Experiment gives ScS (Fm-3m) a superconducting temperature of 4.8 K (by specific heat, on a polycrystal). With isotropic Eliashberg theory in r²SCAN, we obtain for rock-salt ScS (spin-orbit: if heavy) an isotropic Migdal–Eliashberg critical temperature of 8.2 K.
With isotropic Eliashberg theory in r²SCAN, we obtain for Li6SrCa6 (Immm) an isotropic Migdal–Eliashberg critical temperature of 0.0 K.
Calculations on Pd₆HgTe₂ (No. 119) with isotropic Eliashberg theory in r²SCAN yield an isotropic Migdal–Eliashberg critical temperature of 1.1 K.
With isotropic Eliashberg theory in r²SCAN, we obtain for Mo₄ReSi₃ (No. 140) an isotropic Migdal–Eliashberg critical temperature of 7.2 K.
Calculations on DyRuB₂ (No. 62) with isotropic Eliashberg theory in r²SCAN yield an isotropic Migdal–Eliashberg critical temperature of 19.9 K.